Calculated properties

At the SevenNet-l3i5 (machine-learned potential) level, tetragonal Yb2PdAuSb2 (P-4m2, tetragonal) shows a bulk modulus of 70 GPa.
According to r2SCAN with HSE06 band edges, the V_O defect in gamma-BIBO (P21/c, monoclinic) (site 4e at 0.19 0.53 0.32, in the growth that favours it most) (remark: further charges may be stable) has a formation energy with Fermi level at valence band top (charge +2) of -4.20 eV, a formation energy with Fermi level at valence band top (charge +1) of -0.39 eV and a formation energy with Fermi level at valence band top (charge 0) of 3.15 eV.
According to r2SCAN, delafossite LaCuO2 (temperature: 300) has a lattice thermal conductivity along c at 300 K by the Boltzmann equation in r2SCAN of 20.15 W/(m K) and a rise in the lattice thermal conductivity in r2SCAN at 300 K with one isotope of each element of 0.4 %.
According to r2SCAN, trigonal YInW2O8 (P-3m1, trigonal) has a formation energy of -2.49 eV/atom.
At the MACE-MPA-0 (machine-learned potential) level, orthorhombic SrV10O15 (Cmce, orthorhombic) (+1% uniaxial strain along [010]) (remark: doubtful: it relaxed to a cell whose proportions differ from the given one's by over 8%) shows a volume of 11.4 Å³/atom. In experiments on unstrained SrV10O15 (Cmce), the volume is 10.29 Å³/atom (diffraction).
At the HSE06+SOC level, electrons in Ge2O3 (R-3) shows a Seebeck coefficient at 600 K (doping 1e+18 per cm³) of -739 μV/K, a Seebeck coefficient at 600 K (doping 1e+19 per cm³) of -541 μV/K, a Seebeck coefficient at 600 K (doping 1e+20 per cm³) of -342 μV/K and a Seebeck coefficient at 600 K (doping 1e+21 per cm³) of -146 μV/K.
At the r2SCAN level, hexagonal Cs2HgF6 (P63mc, hexagonal) shows a hole mass (in the ab plane) of 23 m_e.
At the r2SCAN level, orthorhombic V4CAs2 (Pbam, orthorhombic) shows a nearest neighbours (V–C) of 1.98 Å and a nearest neighbours (V–As) of 2.47 Å.
According to HSE06, orthorhombic Th3GeSi4 (Amm2, orthorhombic) has a density of 8.38 g/cm³ and an energy above competing phases of 20 meV/atom.
At the PBEsol level, spinel CuCr2Te4 shows a resistivity at 300 K of 59.0 μΩ cm.
At the r2SCAN+rVV10 level, orthorhombic La3BSe6 (Cmc21, orthorhombic) shows a field gradient Vzz (B) of -0.19 ×10²¹ V/m², a field gradient's asymmetry (B) of 0.05, a quadrupole coupling size (B) of 0.187 MHz and a highest NQR line (B) of 0.093 MHz.
At the r2SCAN level, Na3AuO2 (P42/mnm) shows a volume of 17.7 Å³/atom. Measurements on it find a volume of 17.97 Å³/atom (diffraction).
According to r2SCAN, triclinic Au3ScO6 (P-1, triclinic) has a nearest neighbours (Au–O) of 1.97 Å and a nearest neighbours (Sc–O) of 2.08 Å.
According to EAM (force field), trigonal Ni3CuAl2 (P3m1, trigonal) (remark: doubtful: it relaxed to a cell whose proportions differ from the given one's by over 8%) has a bulk modulus of 85 GPa.
According to PET-OMAD-S (machine-learned potential), rhombohedral Hf6AlN (R-3, rhombohedral) has a lowest optical phonon at the zone centre (negative if imaginary) of 53.40 cm⁻¹.
At the r2SCAN level, monoclinic U3Ta2NbC6 (C2/m, monoclinic) shows a volume of 13.0 Å³/atom.
At the r2SCAN level, tetragonal Sr2RuRhGe2 (P-4m2, tetragonal) shows a plasma frequency of 2.86 eV, a rms Fermi velocity of 3.63 ×10⁵ m/s, a resistivity times mean free path of 22.3 ×10⁻¹⁶ Ω m², a lowest plasma frequency of 2.80 eV, a highest plasma frequency of 2.97 eV and a resistivity times mean free path along best axis of 21.2 ×10⁻¹⁶ Ω m².
According to r2SCAN, orthorhombic Pd3Cu2Sn (Cmmm, orthorhombic) has a resistivity times mean free path along worst axis of 17.2 ×10⁻¹⁶ Ω m².
At the r2SCAN level, the (100) surface plane of monoclinic MnFe6Al3 (P21/m, monoclinic) shows a surface energy of 2.13 J/m2.
According to PBEsol, zinc-blende SiGe (+0.75% uniaxial strain along [110]) (remark: without LO-TO splitting) has a highest zone-center phonon of 407 cm-1. Experiment gives Si0.5Ge0.5 (diamond-type random alloy, Fd-3m) a highest zone-centre phonon of 490 cm⁻¹ (film, 300 K, Raman scattering).
According to r2SCAN, the (102) surface plane of tetragonal Bi2Cu2O2TeS (P4mm, tetragonal) (outermost layer Cu, subsurface O and S) has a work function of 3.83 eV.
At the r2SCAN level, monoclinic CaRuF5 (C2/c, monoclinic) shows a quadrupole coupling size (Ru) of 201 MHz and a highest NQR line (Ru) of 56.7 MHz.
According to Tersoff (force field), trigonal GeSi3 (P3m1, trigonal) (+2.4% biaxial strain in the (0001) plane, other dimensions held) has an energy relative to the unstrained cell of 16.21 meV/atom and a mean in-plane stress, positive in tension of 4.983 GPa.
According to r2SCAN+U, tetragonal Li2MnOF3 (P41, tetragonal) has a magnetic moment of 0.57 μB/atom.
According to SevenNet-0 (machine-learned potential), monoclinic InAl2NAs2 (Cm, monoclinic) (on the lattice of InAl2NSb2) has a lowest optical phonon at the zone centre (negative if imaginary) of 35.75 cm⁻¹.
According to r2SCAN, monoclinic MoNiB2 (P21/m, monoclinic) has a quadrupole coupling size (Ni) of 4.80 MHz and a highest NQR line (Ni) of 2.60 MHz.
According to optB88-vdW, rhombohedral Na2PbGeBr6 (R3, rhombohedral) (at 3 GPa) has a theoretical band gap of 2.40 eV.
At the r2SCAN with HSE06 band edges level, the O_Se defect in sphalerite zinc monoselenide (in the growth that favours it most) shows a formation energy with Fermi level at valence band top (charge 0) of 1.03 eV and a formation energy with Fermi level at valence band top (charge -1) of 3.67 eV.
According to r2SCAN, orthorhombic ZrAgZnIn (Pmmm, orthorhombic) has a mean interband ε2 from 800 to 2500 nm of 24.
According to r2SCAN with the coupling to phonons, hexagonal V2RhC (P63/mmc, hexagonal) has a Sommerfeld coefficient γ in r2SCAN of 10.34 mJ/(mol K²).
At the r2SCAN level, monoclinic Ti6NbIn3 (P21/m, monoclinic) shows a resistivity times mean free path along worst axis of 52.8 ×10⁻¹⁶ Ω m² and a spin polarisation of current of 31 %.
According to r2SCAN+rVV10, monoclinic Na3GeSe3 (P21/c, monoclinic) has a nearest neighbours (Ge–Se) of 2.35 Å and a nearest neighbours (Na–Se) of 2.87 Å.